Simulation summary

When GeSe (Pnma) is measured, the surface electron affinity is 4.27 eV (ionisation energy less the band gap). We ran WC on a sheet of GeSe [R-3m] (4 layers) and found that its surface electron affinity (EA) is 4.2 eV. When Na on Cd's site in AgCd2AlTe4 [I-42m] is calculated with a hydrogen-like model (on r2SCAN+rVV10's band mass) (remark: a hydrogen-like estimate), the energy separation between the deepest defect level and the nearest band edge is 0.06 eV and the acceptor transition level of the dopant relative to the valence-band maximum is 0.06 eV.